formula	space group	system	experiment	method	remark	result
C16H13N3O4S2	P-1	-	-	r²SCAN+rVV10	-	formation energy per atom -0.1 eV atom⁻¹
C12H12B2N4	P21/c	-	-	r²SCAN+rVV10	-	hole effective mass at 4° from the normal to the bc plane 6.5 m₀; hole effective mass at 4° from the c axis 30 m₀
Sc2PtAuGe2	P3m1	-	-	PBEsol + SOC	-	λ_e-ph 0.28; Σλ_ν/λ for the three lowest phonon branches (ν = 1–3) 33 %; critical temperature for superconductivity 0.00 K; superconducting Tc from anisotropic theory 0.00 K; renormalized Sommerfeld coefficient γ_0(1 + λ_ep) 5.5 mJ/(K² mol of formula units); Fermi-level density of states g(E_F) summed over spin 0.31 per eV per atom
ZnGaAlSiAs4	I-4	-	-	HSEsol	-	static dielectric constant ε_0 12
hexagonal phosphoric anhydride	-	-	cohesive energy 4.9512 eV per atom (hexagonal, 0 K), density 2.3 g/cm³ (H-form)	r²SCAN+rVV10	-	E_hull 61 meV atom⁻¹; cohesive energy 5.15 eV atom⁻¹; mass density 2.48 g cm⁻³
C4H8Li2O8	P-1	mobile electrons	-	HSE06 + SOC	-	300 K Seebeck coefficient when doped to 1e+18 carriers per cubic centimeter -684 uV/K; 300 K Seebeck coefficient when doped to 1e+19 carriers per cubic centimeter -485 uV/K; 300 K Seebeck coefficient when doped to 1e+20 carriers per cubic centimeter -287 uV/K; 300 K Seebeck coefficient when doped to 1e+21 carriers per cubic centimeter -89 uV/K
Y2AuAl8	P4/mmm	-	-	DFT-r2SCAN	-	shortest Au–Al distance 2.60 Å; shortest Al–Al bond length 2.92 Å; shortest Y–Al distance 2.99 Å
body-centered cubic W(110)/hexagonal MgTe(10-10) interface, lattice match 3	-	-	-	r²SCAN+rVV10	this method failed a lab check: work of separation	work of separation 1.50 J m⁻²
Mg2SeS	I-42d	mobile electrons	-	HSE06 + SOC	-	maximum PF/τ at 600 K with a Seebeck coefficient of at least 100 μV/K in magnitude 5.5 ×10¹⁰ W/(m K² s); maximum PF/τ at 900 K with a Seebeck coefficient of at least 100 μV/K in magnitude 19 ×10¹⁰ W/(m K² s)
Hf3TiO8	I-42m	Hf_i defect	-	r²SCAN with HSE06 band edges	further charges may be stable	reorganization energy for hole capture by the q = +3 defect 0.78 eV; mean phonon energy E_ph for capture of a hole by the +3 charge state 73 meV; lower-bound estimate of the Huang–Rhys parameter S for hole trapping in charge state +3 10.7; free-to-bound emission linewidth at room temperature (hole capture in charge state +3) 0.60 eV
Sc6CBi2	Fm-3m	-	-	DFT-r2SCAN	-	perceptual lightness L* 67; CIE 1976 a* coordinate 3; colour coordinate b* -1; chroma C* 3
americium(III) arsenate	I4_1/a	-	-	DFT-r2SCAN	-	square root of the per-axis mean-square displacement (MSD) of Am at 298 K 0.067 Å; square root of the per-axis mean-square displacement (MSD) of As at 298 K 0.060 Å; square root of the per-axis mean-square displacement (MSD) of O at 298 K 0.083 Å
Na5LiO2Se	P4/mmm	-	-	DFT-r2SCAN	-	formation energy per atom -1.4 eV atom⁻¹
Hf2Ti2Nb3	R-3m	-	-	DFT-r2SCAN	-	size of the spin moment per titanium atom with spin-orbit interaction included 1.09 Bohr magnetons
KPuO2(CO3)	P63/mmc	-	-	r²SCAN+U	-	mean net atomic charge of K from Bader analysis 0.89 e; mean net atomic charge of Pu from Bader analysis 2.51 e; mean net atomic charge of C from Bader analysis 2.36 e; mean net atomic charge of O from Bader analysis -1.15 e
matlockite-type neodymium oxide chloride	-	-	NdOCl (P4/nmm): band gap 4.57 eV (nanostructure)	DFT-HSE06	4f levels left out	calculated E_gap 6.2 eV
Co4AsP3Te4	Cm	-	-	DFT-HSE06	doubtful: it includes the strain energy of another functional's geometry	formation energy per atom -0.3 eV atom⁻¹
Zn5S2SeTe2	Cm	-	-	Stillinger-Weber (force field)	-	min. optical phonon freq. at Γ (imag. as negative) 74.98 cm^-1
GdYO2S	P3m1	-	-	DFT-r2SCAN	-	E_hull 2 meV atom⁻¹; cohesive energy 6.82 eV atom⁻¹; mass density 6.13 g cm⁻³
m-hafnium(IV) oxide	-	(Ca_Hf–Ba_Hf) defect complex	-	DFT-HSE06	the host may rearrange around Ba_Hf–Ca_Hf(+1); a lower state of Ba_Hf–Ca_Hf(+1) may be missing; the host may rearrange around Ba_Hf(+1); a lower state of Ba_Hf(+1) may be missing; the host may rearrange around Ca_Hf(0)	association energy (positive if bound) for Fermi level at the host's own trapped hole's level 1.82 eV
BaZnF5	C2/c	-	-	DFT-PBEsol	-	average distance from the Ba site to its 7 nearest neighbors 2.575 Å
I-copper(I) tetrathiomolybdate	-	at 600 K	-	r²SCAN+rVV10	-	phononic part of the thermal conductivity 3.2 W/m·K; lattice contribution to thermal conductivity in the isotopically pure limit 3.3 W/m·K; κ_lat (grain size 100 nm) 2.6 W/m·K; phonon thermal diffusivity D_ph 1.7 mm²/s; constant-volume volumetric heat capacity ρc_v 1.93 MJ/(m³ K); heat-capacity-weighted relative anharmonic linewidth (% of phonon frequency) 3.5
Ge_Si at the C49-TiSi2(131)/Si(111) interface	-	0.65×10¹⁴ per cm²	-	DFT-r2SCAN	an idealized interface; this method failed its lab check	dopant segregation energy (interface minus Si bulk) -0.07 eV; segregation energy from bulk C49-TiSi2 -0.37 eV; n-SBH shift relative to the undoped interface 0.00 eV
Tl4InP3S3	Pmm2	-	-	DFT-r2SCAN	-	highest Γ-point phonon frequency of the simulation cell 330.6 cm^-1; ΔE_mix vs. Pmm2 In5P3S3 and Pmm2 Tl5P3S3 12.36 meV atom⁻¹